| formula | space group | case | theory | remark | result | experimental value |
|---|---|---|---|---|---|---|
| orthorhombic CrCsO₂ | Pna2₁ | - | r2SCAN+U+rVV10 | - | density 4.95 g/cm3; energy above the lowest-energy combination of other phases 175 meV atom⁻¹ | - |
| monoclinic Sb₂AsS₂ | C2/m | - | r2SCAN+rVV10 | - | electron density-of-states effective mass 0.41 m_0; minimum directional electron effective mass 0.08 m_0; maximum directional electron effective mass 1.09 m_0; energy of the next band above the CBM at the same k-point, relative to the CBM 1.04 eV; valence-band DOS effective mass 0.41 m_0; lowest hole effective mass in any crystal direction 0.21 m_0 | - |
| trigonal CsSbF₆ (caesium hexafluoroantimonate) | P3m1 | - | PBE0 | - | calculated E_g 8.8 eV | - |
| LiCeBr4F | I-4 | - | hybrid DFT (HSE06) | - | calculated E_g 2.2 eV | - |
| trigonal Zn₃Ba₃P₂TeO₁₄ | P321 | Bi on the P site, 1/4 substitution | HSE06@PBE | doubtful | calculated maximum bandgap in the neighbourhood of the Fermi energy 2.994 eV | - |
| β-indium(II) selenide | - | two-dimensional crystal, 1L | PBE+D3(BJ) | - | energy of cleavage 0.3 J/m2 | - |
| rhombohedral NbScMg₂O₆ | R3 | - | DFT (r2SCAN) | - | ferroelectric double-well depth 51.7 meV atom⁻¹ | - |
| hexagonal RhNaH₃ | P6₃/mmc | - | DFT (r2SCAN) | - | density 4.42 g/cm3; energy above the lowest-energy combination of other phases 69 meV atom⁻¹; cohesive energy per atom 2.97 eV/atom; density of states at the Fermi energy 0.08 per eV per atom | - |
| orthorhombic Ga₂InP₃ | Imm2 | (001) biaxial strain, ε = +1% | GW (G0W0@PBE) | - | calculated E_g 2.0 eV | - |
| zinc blende cadmium(II) telluride | - | (001) biaxial strain, ε = +3% | DFT (LDA) | without LO-TO splitting | ω_max(Γ) 145 cm⁻¹ | unstrained CdTe (F-43m): highest zone-centre phonon 141 cm⁻¹ (Raman scattering) |
| GaAs grown at 900 °C (anion share 0.42) with Hg at a doping level of 10^20.1 cm⁻³ | - | - | VASP (PBEsol) | in holes, at the solubility limit | base-10 logarithm of the doping limit per cm³ 18.80 | - |
| Ga3As2Sb | Imm2 | - | r2SCANh | - | calculated E_g 1.0 eV | - |